* rutile VO₂, P = 2.5 GPa: PBEsol+DMFT γel 19.416 mJ/(mol K²)
* LiCoN (space group Pmn21), +4.5% biaxial strain in the (010) plane: PBEsol+DMFT γel 7.857 mJ/(mol K²)
* Ti₃NiS₆ (space group R3̄), +0.8% (0001) biaxial strain: PBEsol+DMFT γel 12.29 mJ/(mol K²) [lab value: unstrained Ni0.3333TiS2 (alloy): Sommerfeld coefficient 10 mJ/(mol K²)]
* NbTa₂Mo (space group F4̄3m): PBEsol+DMFT γel 10.464 mJ/(mol K²)
* GdRuO₄ (space group P2₁/c), (0 0 1) surface, 10.8 Å thick layer: PBEsol+DMFT (remark: not the ground state) γel 14.550 mJ/(mol K²)
* Ti5Co6Cu (space group Immm): PBEsol+DMFT γel 35.52 mJ/(mol K²)
* VW (space group Fd3̄m): PBEsol+DMFT γel 5.706 mJ/(mol K²)
* CoN (space group Fm3̄m): PBEsol+DMFT γel 9.008 mJ/(mol K²)
* CaFeCoSiP (space group Imm2): PBEsol+DMFT γel 5.710 mJ/(mol K²)
* Ba₂SrV₃O₉ (space group P3̄m1): PBEsol+DMFT (remark: doubtful: the run may have ended in a false, metastable or unconverged electronic or spin state) γel 22.92 mJ/(mol K²)
* HfNbSe₂Te₂ (space group C2/m), +0.5% (100) biaxial strain: PBEsol+DMFT γel 8.766 mJ/(mol K²)
* beta-Nb₂N: PBEsol+DMFT γel 3.030 mJ/(mol K²)
* BaCu₃O₄ (space group Cmmm), +4.5% uniaxial deformation along [001]: PBEsol+DMFT γel 24.800 mJ/(mol K²)
* VTe₃ (space group P2₁/m), nanosheet, layer number N = 1: PBEsol+DMFT γel 24.088 mJ/(mol K²)
* CaAg2CuF8 (space group I-4): PBEsol+DMFT γel 38.02 mJ/(mol K²)
* Hf₃MoC₃N (space group Amm2): PBEsol+DMFT γel 8.272 mJ/(mol K²)
* Ni8Cu3 (space group C2/m), (100) surface, 3.8 Å film: PBEsol+DMFT γel 357.4 mJ/(mol K²)
* NiHfAs₂ (space group Pnma), (0 0 1) surface, 13.0 Å thick layer: PBEsol+DMFT γel 8.428 mJ/(mol K²)
* Cu₂VTe₂S₂ (space group Cmm2): PBEsol+DMFT γel 6.482 mJ/(mol K²)
* TaTiCo₃Cu (space group R3m): PBEsol+DMFT γel 22.764 mJ/(mol K²)
* ScRhGeAl₄ (space group P4/mmm): PBEsol+DMFT γel 5.460 mJ/(mol K²)
* FeIn₂ (space group Fmmm): PBEsol+DMFT (remark: not the ground state) γel 57.00 mJ/(mol K²)
* TiSi2-type TiGe₂, -0.5% (001) biaxial strain: PBEsol+DMFT γel 2.910 mJ/(mol K²)
* TiSn₂NbS₈ (space group P3m1): PBEsol+DMFT γel 7.56 mJ/(mol K²)
* NbC (space group Amm2): PBEsol+DMFT γel 4.354 mJ/(mol K²) [lab value: NbC (Fm-3m): Sommerfeld coefficient 2.84 mJ/(mol K²) (nearly stoichiometric composition)]
* Sc2Ni3Cu3 (space group R32): PBEsol+DMFT γel 14.616 mJ/(mol K²)
* TaNbAsSb (space group Imm2): PBEsol+DMFT γel 2.736 mJ/(mol K²)
* Pt₂Ni₃Al₅ (space group P4/mmm): PBEsol+DMFT γel 9.29 mJ/(mol K²)
* RhNiCu₄ (space group P4/mmm), (1 1 0) surface, 5.4 Å thick layer: PBEsol+DMFT γel 49.662 mJ/(mol K²)
* MoP (space group P6₃/mmc): PBEsol+DMFT γel 2.306 mJ/(mol K²) [lab value: MoP (P-6m2): Sommerfeld coefficient 2.38 mJ/(mol K²) (from the heat capacity, on a single crystal)]
* RuGe (space group Pm3̄m): PBEsol+DMFT γel 0.880 mJ/(mol K²)
* Ti5Te6Se2 (space group C2/m), on the lattice of Hf5Te6Se2: PBEsol+DMFT γel 42.15 mJ/(mol K²)